Simulation summary

| Crystal | Space group | Theory | Remark | Result | measured |
|---|---|---|---|---|---|
| tetragonal chromium gallium silicide Cr₅GaSi₂ | I4/mcm | DFT (r2SCAN) | the magnetic order is undecided | largest atom-resolved magnetic moment 2.69 μB; saturation magnetization 0.14 T; absolute value of the spin polarization at EF 20 %; energy of the lowest non-ferromagnetic order relative to the ferromagnetic state -207 meV per magnetic atom | - |
| CsCl-type indium mononitride | - | DFT (r2SCAN) | - | largest atom-resolved magnetic moment 0.17 μB; saturation magnetization 0.07 T; absolute value of the spin polarization at EF 77 %; energy of the lowest non-ferromagnetic order relative to the ferromagnetic state 7 meV per magnetic atom | - |
| orthorhombic potassium ruthenium oxide KRuO₃ | Cmcm | DFT (PBE) | - | largest atom-resolved magnetic moment 0.86 μB; saturation magnetization 0.00 T; absolute value of the spin polarization at EF 0.0 %; energy of the lowest non-ferromagnetic order relative to the ferromagnetic state -39 meV per magnetic atom | - |
| triclinic sodium copper iron oxide Na₂CuFeO₄ | P-1 | r2SCAN+U | - | largest atom-resolved magnetic moment 3.93 μB; saturation magnetization 0.00 T; energy of the lowest non-ferromagnetic order relative to the ferromagnetic state -7 meV per magnetic atom | - |
| CuNi4O5 | I4/m | r2SCAN+U | - | largest atom-resolved magnetic moment 1.65 μB; saturation magnetization 0.00 T; energy of the lowest non-ferromagnetic order relative to the ferromagnetic state -79 meV per magnetic atom | - |
| triclinic silver vanadium fluoride AgVF₇ | P-1 | r2SCAN+U | - | largest atom-resolved magnetic moment 0.49 μB; saturation magnetization 0.00 T; energy of the lowest non-ferromagnetic order relative to the ferromagnetic state -48 meV per magnetic atom | - |
| rhombohedral lanthanum silver gallium oxide La₂AgGaO₆ | R-3 | DFT (r2SCAN) | - | largest atom-resolved magnetic moment 0.69 μB; saturation magnetization 0.00 T; energy of the lowest non-ferromagnetic order relative to the ferromagnetic state -41 meV per magnetic atom | - |
| tetragonal CuFeO₃SSr₂ | P4/nmm | DFT (r2SCAN) | - | largest atom-resolved magnetic moment 3.61 μB; saturation magnetization 0.00 T; energy of the lowest non-ferromagnetic order relative to the ferromagnetic state -260 meV per magnetic atom | ordered moment = 3.42 μB (for Fe, 1.5 K, neutron powder diffraction) |
| cubic thallium copper iron fluoride Tl₂CuFeF₆ | Fm-3m | r2SCAN+rVV10 | - | largest atom-resolved magnetic moment 3.90 μB; saturation magnetization 0.41 T; energy of the lowest non-ferromagnetic order relative to the ferromagnetic state 1465 meV per magnetic atom | - |
| Ba2Eu(BO3)2 | Cm | DFT (r2SCAN) | - | largest atom-resolved magnetic moment 6.77 μB; saturation magnetization 0.50 T; energy of the lowest non-ferromagnetic order relative to the ferromagnetic state 0.0 meV per magnetic atom | - |
| trigonal iron molybdenum oxide Fe₁₅MoO₂₄ | P-3m1 | r2SCAN+U | - | largest atom-resolved magnetic moment 3.92 μB | - |
| orthorhombic copper zinc manganese oxide CuZnMnO₄ | Imma | r2SCAN+U | - | largest atom-resolved magnetic moment 2.67 μB; saturation magnetization 0.32 T; energy of the lowest non-ferromagnetic order relative to the ferromagnetic state -53 meV per magnetic atom | - |